When BaAuSb2 (Cmcm) is calculated with r²SCAN+rVV10, the calculated band gap with spin-orbit coupling is 0.00 eV. When Ta2WSe6 (C2/m) is calculated with DFT-HSE06, the calculated band gap with spin-orbit coupling is 0.00 eV. We ran DFT-r2SCAN on Ag8Au3 (C2/m) and found that its calculated band gap with spin-orbit coupling is 0.00 eV. When Pt2Sn (I4/mmm) is calculated with DFT-r2SCAN, the calculated band gap with spin-orbit coupling is 0.00 eV. When a random alloy of Hg0.491Mg0.509S (F-43m) is calculated with DFT-HSE06, the calculated band gap with spin-orbit coupling is 1.97 eV and the calculated gap bowing is 2.00 eV. We ran DFT-r2SCAN on VMnIr6 (P4/mmm) and found that its calculated band gap with spin-orbit coupling is 0.00 eV. We ran r²SCAN+rVV10 on half-Heusler LaPtBi and found that its calculated band gap with spin-orbit coupling is 0.00 eV. We ran DFT-r2SCAN on BiFeO4 (I4_1md) and found that its calculated band gap with spin-orbit coupling is 0.00 eV. We ran DFT-HSE06 on PbTe3 (P4/nmm) and found that its calculated band gap with spin-orbit coupling is 0.00 eV. We ran r²SCAN+rVV10 on AgTeBr4 (Cccm) and found that its calculated band gap with spin-orbit coupling is 0.00 eV. When TiTaFe2 (Fm-3m) is calculated with DFT-r2SCAN, the calculated band gap with spin-orbit coupling is 0.00 eV. We ran DFT-r2SCAN on WCo3Ni4 (I4/mmm) and found that its calculated band gap with spin-orbit coupling is 0.00 eV. When ThCd3 (P6_3/mmc) is calculated with DFT-r2SCAN, the calculated band gap with spin-orbit coupling is 0.00 eV. We ran DFT-HSE06 on AgGaSe2 (I-42d) and found that its calculated band gap with spin-orbit coupling is 1.41 eV. Experiment gives it a band gap of 1.83 eV. We ran DFT-r2SCAN on Hf2Ni3Au (P4mm) and found that its calculated band gap with spin-orbit coupling is 0.00 eV. We ran DFT-r2SCAN on Sc5IrPd2 (I4/mcm) and found that its calculated band gap with spin-orbit coupling is 0.00 eV. When HfNbMoIr (F-43m) is calculated with DFT-r2SCAN, the calculated band gap with spin-orbit coupling is 0.00 eV. When a random substitutional alloy of La0.75Y1.25O3 (Ia-3) is calculated with DFT-HSE06, the calculated band gap with spin-orbit coupling is 5.22 eV, the calculated least direct gap is 5.38 eV and the calculated gap bowing is 0.82 eV. We ran DFT-HSE06 on a random substitutional alloy of Bi0.25Y0.75VO4 (I4_1/amd) and found that its calculated band gap with spin-orbit coupling is 4.13 eV. We ran DFT-r2SCAN on ScPtZn4 (Pmma) and found that its calculated band gap with spin-orbit coupling is 0.00 eV. When FeRh4IrPt2 (P2/m) is calculated with DFT-r2SCAN, the calculated band gap with spin-orbit coupling is 0.00 eV. We ran r²SCAN+rVV10 on Ba3Au2Bi4 (C2/m) and found that its calculated band gap with spin-orbit coupling is 0.00 eV. We ran r²SCAN+rVV10 on Ni5GaTe2 (I4/mmm) and found that its calculated band gap with spin-orbit coupling is 0.00 eV. When MgPdTe (F-43m) is calculated with DFT-HSE06, the calculated band gap with spin-orbit coupling is 0.00 eV.